DFT results

compound & symmetry & system & theory & result & observed \\
\hline
hexagonal K3Bi & P63/mmc & at 1 GPa & DFT (r2SCAN) & atomic volume 42 Å³/atom & K3Bi (P63/mmc) at ambient pressure: volume 45.17 Å³/atom (diffraction) \\
NaDyPd6O8 & Pm-3 & at 300 K & DFT (r2SCAN) & 50% thermal conductivity accumulation frequency at 100 nm grain size 73 cm⁻¹; 90% thermal conductivity accumulation frequency at 100 nm grain size 208 cm⁻¹ & - \\
Sr2CmO4 & Pbam & - & DFT (r2SCAN) & energy offset ΔE to the next same-spin valence band 0.00 eV & - \\
Ca2PtScO6 & #14 & - & DFT (r2SCAN) & log-log slope of magnetic moment versus volume 0.11; hydrostatic bulk modulus 168 GPa & - \\
GaTe & #160 & - & HSE06 with spin–orbit coupling & Seebeck coefficient at zero doping and T = 900 K -78 uV/K & - \\
Al2B4N5P & #1 & carbon substituting for nitrogen (CN) (site 2 of 3), 1 of 15 replaced & HSE06+D3(BJ) & theoretical largest gap near EF 2.062 eV; theoretical energy separation between the highest filled and lowest empty states 0.000 eV; net μ_spin per cell 1 μB; largest single-site spin moment (m_max) 0.279 μB & - \\
K2Ni(CO3)2 & #166 & - & hybrid DFT (HSE06) & theoretical VBM–CBM gap 4.6 eV & - \\
CdAu2Br4 & #121 & - & r2SCAN+rVV10 & electron effective mass m* 0.22 m₀ & - \\
NiRh2B & #62 & - & DFT (r2SCAN) & electric field gradient Vzz at B -0.25 ×10²¹ V/m²; asymmetry parameter η of the B EFG tensor 0.55; magnitude of the B quadrupole coupling constant 0.247 MHz; frequency of the uppermost B NQR line 0.130 MHz & - \\
CmRe2O8 & #225 & - & DFT (r2SCAN) & Cm magnetic moment 6.47 μB; on-site magnetic moment m_Re -0.07 μB & - \\
Sc2At3 & #12 & - & r2SCAN+rVV10 & occupation n_3d per Sc atom 1.8; VBM-referenced center of mass of the occupied Sc 3d partial DOS -1.58 eV; occupation n_6p per At atom 5.3; VBM-referenced center of mass of the occupied At 6p partial DOS -3.48 eV & - \\
Y3RhPt2In3 & #189 & - & DFT (r2SCAN) & Drude plasma frequency 3.90 eV; rms electron group velocity at EF 3.83 ×10⁵ m/s; ρ0 × λ 14.9 ×10⁻¹⁶ Ω m²; lowest Drude plasma frequency 3.68 eV; plasma frequency along the direction where it is highest 4.31 eV; ρ × λ (best axis) 10.7 ×10⁻¹⁶ Ω m² & - \\